First-principles data

| compound | space group | method | result | lab value |
|---|---|---|---|---|
| monoclinic Ti2Pu2O7 | C2/m, #12 | r²SCAN+U | largest spin moment within a sphere 4.38 μB | - |
| Mg3MnN3 | Cmcm | r²SCAN | largest spin moment within a sphere 1.61 μB | - |
| monoclinic IrNaH2Cl8 | C2/m, #12 | r²SCAN+rVV10 | largest spin moment within a sphere 0.87 μB | - |
| ramsdellite manganese(IV) oxide | - | r²SCAN+U | largest spin moment within a sphere 2.59 μB; mean spin splitting in the top 1 eV of filled states 0.028 eV; mean spin splitting in the bottom 1 eV of empty states 0.024 eV | MnO2 (P42/mnm): ordered moment = 2.34 μB (for Mn) |
| rhombohedral Al2HfSc4 | R-3m, #166 | r²SCAN | largest spin moment within a sphere 0.32 μB | - |
| FeZn2Ga | I4/mmm | r²SCAN | largest spin moment within a sphere 2.25 μB | - |
| monoclinic ReEuN3 | C2/c, #15 | r²SCAN | largest spin moment within a sphere 6.57 μB | - |
| tetragonal PdFeSrP | P4/nmm, #129 | r²SCAN | largest spin moment within a sphere 2.48 μB | - |
| tetragonal Al2RhFe | P4/mmm, #123 | r²SCAN | largest spin moment within a sphere 2.20 μB | - |
| cubic TcSrO3 | - | r²SCAN | largest spin moment within a sphere 1.46 μB | TcSrO3 (orthorhombic perovskite, Pnma): ordered moment = 2.13 μB (for Tc, 4 K) |
| monoclinic CoCdTlCl5 | C2/c, #15 | r²SCAN+U+rVV10 | largest spin moment within a sphere 2.59 μB | - |
| rhombohedral Mn2Ra3O8 | R-3m, #166 | r²SCAN+U | largest spin moment within a sphere 1.53 μB | - |
| Ba2CuSi2O7 | C2/c | r²SCAN+U | largest spin moment within a sphere 0.73 μB | - |
| orthorhombic PaCuCsSe3 | Cmcm, #63 | r²SCAN+rVV10 | largest spin moment within a sphere 0.97 μB | - |
| monoclinic Gd2O6S | C2/c, #15 | r²SCAN | largest spin moment within a sphere 6.86 μB; best other order less best altermagnet -1.9 meV per magnetic atom | - |
| tetragonal InY3 | I4/mmm, #139 | r²SCAN | largest spin moment within a sphere 0.36 μB | - |
| KNiIrF6 | Imma | r²SCAN+U | largest spin moment within a sphere 1.73 μB; mean spin splitting in the top 1 eV of filled states 0.014 eV; mean spin splitting in the bottom 1 eV of empty states 0.032 eV; best other order less best altermagnet 0.5 meV per magnetic atom | - |
| Mg2CrGa3 | Cmcm | r²SCAN | largest spin moment within a sphere 2.93 μB | - |
| YCoC2 | Cc | r²SCAN | largest spin moment within a sphere 0.30 μB | - |
| Fe2NiIr6 | P42/mnm | r²SCAN | largest spin moment within a sphere 3.09 μB; mean spin splitting in the top 1 eV of filled states 0.051 eV; mean spin splitting in the bottom 1 eV of empty states 0.048 eV; best other order less best altermagnet 12 meV per magnetic atom | - |
| tetragonal RhRb4GeCl12 | P4/mmm, #123 | r²SCAN+rVV10 | largest spin moment within a sphere 0.61 μB | - |
| tetragonal RuCo2Mo | P4/mmm, #123 | r²SCAN | largest spin moment within a sphere 1.33 μB; mean spin splitting in the top 1 eV of filled states 0.137 eV; mean spin splitting in the bottom 1 eV of empty states 0.16 eV; largest spin polarisation of a current 9 %; best other order less best altermagnet 8.4 meV per magnetic atom | - |
| NiCu | Cm | r²SCAN | largest spin moment within a sphere 0.58 μB | - |
| LiRuCl2F4 | P-421m | r²SCAN+rVV10 | largest spin moment within a sphere 1.47 μB; best other order less best altermagnet -39 meV per magnetic atom | - |